DFT results

tetragonal CeRu2Ge2 [I4/mmm, no. 139] by r2SCAN => energy above hull 0.0 meV/atom, cohesive energy 5.58 eV/atom, states at Fermi level 0.58 per eV per atom, unenhanced Sommerfeld coefficient 6.80 mJ/(mol K²), density 8.87 g/cm³; vs lab value: Sommerfeld coefficient = 20 mJ/(mol K²)